With DFT-HSE06, we obtain for Na₁₀SrSi₁₂ [I4̄3m, no. 217] a calculated bandgap energy of 1.4 eV.
With DFT-HSE06, we obtain for Ba₂AlGeP [P2₁/m, no. 11] a calculated bandgap energy of 0.6 eV.
Calculations on Hf₃Au [P4/mmm, no. 123] with WC yield a calculated bandgap energy of 0.0 eV.
Calculations on NaAg₂GaF₆ [P2₁/c, no. 14] with DFT-HSE06 yield a calculated bandgap energy of 4.1 eV.
Calculations on Tl₂MnSnS₄ [I4̄2m, no. 121] with DFT-r2SCAN yield a calculated bandgap energy of 1.1 eV.
Calculations on Co₂PdRhSe₆ [R3, no. 146] with DFT-HSE06 yield a calculated bandgap energy of 0.0 eV.
Experimentally, bulk GaP0.6As0.4 (alloy, F-43m) has a band gap of 2.1 eV (300 K). With r2SCAN+D3(BJ)-ATM, we obtain for ordered GaP₀.₆As₀.₄(010) [Cm, no. 8] (slab thickness = 3.9 Å) a calculated bandgap energy of 2.1 eV.
Calculations on CuPt₃O₆ [Cmmm, no. 65] with DFT-HSE06 yield a calculated bandgap energy of 0.1 eV.
With DFT-HSE06, we obtain for Li₂HgSe₂ [I4/mmm, no. 139] a calculated bandgap energy of 1.3 eV.
With DFT-HSE06, we obtain for Ca3La4O9 [R3] a calculated bandgap energy of 4.9 eV.
Measurements on MnSb2S4 (phase not stated) find a band gap of 1.0 eV (600 to 750 K, thermal gap, electrical conductivity). With r2SCAN+rVV10, we obtain for MnSb₂S₄ [C2/m, no. 12] a calculated bandgap energy of 0.9 eV.
Calculations on Na₂HoIO₆ [P2₁/c, no. 14] with DFT-HSE06 (remark: 4f levels left out) yield a calculated bandgap energy of 4.7 eV.
Calculations on Ag2HgSbTe4 [I-42m] with DFT-HSE06 yield a calculated bandgap energy of 0.0 eV.
With HISS, we obtain for NiPtGe₄ [P2₁2₁2, no. 18] (superlattice with a 2 + 2 repeat) a calculated bandgap energy of 0.0 eV.
With GW (G0W0 from r2SCAN), we obtain for ordered RbTe₀.₅Se₀.₅S₂ [P1, no. 1] a calculated bandgap energy of 2.4 eV.
In experiments on Ni3Si (Pm-3m), the band gap is 0 eV (metallic, no gap). With DFT-PBEsol, we obtain for L12 trinickel silicide a calculated bandgap energy of 0.0 eV.